DFT results

formula & space group & functional & result & experiment \\
\hline
tetragonal ZrOS & P4/nmm, tetragonal & PET-OMAD-S (machine-learned potential) & min. optical phonon freq. at Γ (imag. as negative) 163.2 cm-1; linear CTE α$_{avg}$ (300 K) 7.751 ppm/K; linear thermal expansion coefficient perpendicular to the c axis at 300 K 8.845 ppm/K; linear expansion coefficient α$_{∥c}$ at 300 K 5.562 ppm/K; Grüneisen parameter at 300 K 1.623; constant-pressure heat capacity at 300 K 61.83 J/(mol K) & - \\
anti-Ruddlesden–Popper Ca4As2O & I4/mmm & PET-OMAD-S (machine-learned potential) & min. optical phonon freq. at Γ (imag. as negative) 103.5 cm-1; linear CTE α$_{avg}$ (300 K) 16.87 ppm/K; linear thermal expansion coefficient perpendicular to the c axis at 300 K 9.191 ppm/K; linear expansion coefficient α$_{∥c}$ at 300 K 32.23 ppm/K; Grüneisen parameter at 300 K 1.725; constant-pressure heat capacity at 300 K 165.20 J/(mol K) & - \\
NbPtGa & F-43m & DFT (PBEsol) & min. optical phonon freq. at Γ (imag. as negative) 191.6 cm-1; linear CTE α$_{avg}$ (300 K) 6.247 ppm/K; Grüneisen parameter at 300 K 1.594; constant-pressure heat capacity at 300 K 70.89 J/(mol K); entropy at 298.15 K 95.58 J/(mol K) & - \\
hexagonal AlNb & P6$_{3}$/mmc, hexagonal & PET-OMAD-S (machine-learned potential) & min. optical phonon freq. at Γ (imag. as negative) 101.0 cm-1; linear CTE α$_{avg}$ (300 K) 9.230 ppm/K; linear thermal expansion coefficient perpendicular to the c axis at 300 K 9.026 ppm/K; linear expansion coefficient α$_{∥c}$ at 300 K 9.639 ppm/K; Grüneisen parameter at 300 K 1.686; constant-pressure heat capacity at 300 K 46.36 J/(mol K) & - \\
TaWMoRu & F-43m & DFT (PBEsol) & min. optical phonon freq. at Γ (imag. as negative) 123.8 cm-1; linear CTE α$_{avg}$ (300 K) 6.097 ppm/K; Grüneisen parameter at 300 K 2.033; constant-pressure heat capacity at 300 K 97.96 J/(mol K); entropy at 298.15 K 138.20 J/(mol K) & - \\
AuAgS4 & P2/c & PET-OMAD-S (machine-learned potential) & min. optical phonon freq. at Γ (imag. as negative) 51.87 cm-1; linear CTE α$_{avg}$ (300 K) 18.52 ppm/K; Grüneisen parameter at 300 K 1.085; constant-pressure heat capacity at 300 K 138.00 J/(mol K); entropy at 298.15 K 198.72 J/(mol K) & - \\
trigonal InSc$_{4}$YN$_{6}$ & P-3m1, trigonal & PET-OMAD-S (machine-learned potential) & min. optical phonon freq. at Γ (imag. as negative) 84.35 cm-1; linear CTE α$_{avg}$ (300 K) 9.570 ppm/K; Grüneisen parameter at 300 K 1.981; constant-pressure heat capacity at 300 K 241.4 J/(mol K); entropy at 298.15 K 227.3 J/(mol K) & - \\
MgCd2S2Se & I-4m2 & PET-OMAD-S (machine-learned potential) & min. optical phonon freq. at Γ (imag. as negative) 42.39 cm-1; linear CTE α$_{avg}$ (300 K) 5.706 ppm/K; Grüneisen parameter at 300 K 0.616; constant-pressure heat capacity at 300 K 139.14 J/(mol K); entropy at 298.15 K 212.40 J/(mol K) & - \\
cubic Al$_{3}$Rh & Pm-3m, cubic & DFT (PBEsol) & min. optical phonon freq. at Γ (imag. as negative) 141.8 cm-1; linear CTE α$_{avg}$ (300 K) 14.48 ppm/K; Grüneisen parameter at 300 K 2.439; constant-pressure heat capacity at 300 K 92.88 J/(mol K); entropy at 298.15 K 107.80 J/(mol K) & - \\
tetragonal SnZr$_{2}$Mg & P4/mmm, tetragonal & DFT (r2SCAN) & min. optical phonon freq. at Γ (imag. as negative) 134.3 cm-1; linear CTE α$_{avg}$ (300 K) 9.780 ppm/K; Grüneisen parameter at 300 K 1.449; constant-pressure heat capacity at 300 K 97.72 J/(mol K); entropy at 298.15 K 138.44 J/(mol K) & - \\
rhombohedral CuSiSbS & R3m, rhombohedral & DFT (r2SCAN) & min. optical phonon freq. at Γ (imag. as negative) 64.01 cm-1; linear CTE α$_{avg}$ (300 K) 9.650 ppm/K; linear thermal expansion coefficient perpendicular to the c axis at 300 K 9.933 ppm/K; linear expansion coefficient α$_{∥c}$ at 300 K 9.083 ppm/K; Grüneisen parameter at 300 K 1.195; constant-pressure heat capacity at 300 K 90.68 J/(mol K) & - \\
rhombohedral La$_{2}$O$_{3}$ & R-3c, rhombohedral & DFT (PBEsol) & min. optical phonon freq. at Γ (imag. as negative) 113.5 cm-1; linear CTE α$_{avg}$ (300 K) 7.548 ppm/K; Grüneisen parameter at 300 K 1.015; constant-pressure heat capacity at 300 K 109.75 J/(mol K); entropy at 298.15 K 132.35 J/(mol K) & La2O3 (P-3m1): linear thermal expansion coefficient = 11.9 10⁻⁶/K (298 to 1053 K), heat capacity = 108.8 J/(mol K) (298.15 K, evaluated compilation), standard entropy = 30.4 cal/(mol K) (298 K) \\
triclinic AlPS$_{2}$Se$_{2}$ & P1, triclinic & DFT (PBEsol) & min. optical phonon freq. at Γ (imag. as negative) 69.69 cm-1; average ε$_{∞}$ 6.333; linear CTE α$_{avg}$ (300 K) 12.77 ppm/K; Grüneisen parameter at 300 K 0.547; constant-pressure heat capacity at 300 K 131.04 J/(mol K); entropy at 298.15 K 178.86 J/(mol K) & - \\
BiSO & I4/mmm & DFT (PBEsol) & min. optical phonon freq. at Γ (imag. as negative) 59.94 cm-1; linear CTE α$_{avg}$ (300 K) 13.01 ppm/K; linear thermal expansion coefficient perpendicular to the c axis at 300 K 14.46 ppm/K; linear expansion coefficient α$_{∥c}$ at 300 K 10.12 ppm/K; Grüneisen parameter at 300 K 1.534; constant-pressure heat capacity at 300 K 67.80 J/(mol K) & - \\
orthorhombic NbB & Pnma, orthorhombic & DFT (r2SCAN) & min. optical phonon freq. at Γ (imag. as negative) 207.5 cm-1; linear CTE α$_{avg}$ (300 K) 4.898 ppm/K; Grüneisen parameter at 300 K 1.505; constant-pressure heat capacity at 300 K 36.96 J/(mol K); entropy at 298.15 K 31.16 J/(mol K) & NbB (Cmcm): standard entropy = 8.91 cal/(mol K) (298 K); NbB (δ, CrB type, Cmcm): linear thermal expansion coefficient = 12.9 10⁻⁶/K \\
rhombohedral TlSiP & R3m, rhombohedral & DFT (PBEsol) & min. optical phonon freq. at Γ (imag. as negative) 29.60 cm-1; linear CTE α$_{avg}$ (300 K) 5.197 ppm/K; linear thermal expansion coefficient perpendicular to the c axis at 300 K 4.704 ppm/K; linear expansion coefficient α$_{∥c}$ at 300 K 6.182 ppm/K; Grüneisen parameter at 300 K 0.652; constant-pressure heat capacity at 300 K 66.78 J/(mol K) & - \\